holmium ferrite [Pnma, #62] | r²SCAN0 (remark: 4f moments left out) | spin moment at the Fe site 4.06 Bohr magnetons; vs lab value: ordered moment 4.6 μB (for Fe, neutron diffraction)
iron(III) oxychloride [Pmmn, #59] | rVV10 | spin moment at the Fe site 3.33 Bohr magnetons
spinel FeV2O4 | revPBE | spin moment at the Fe site 3.18 Bohr magnetons | spin moment at the V site 1.53 Bohr magnetons; vs lab value: ordered moment 0.85 μB (spinel, for V)
bismuth iron molybdate [C2/c, #15] | LDA | spin moment at the Fe site 3.46 Bohr magnetons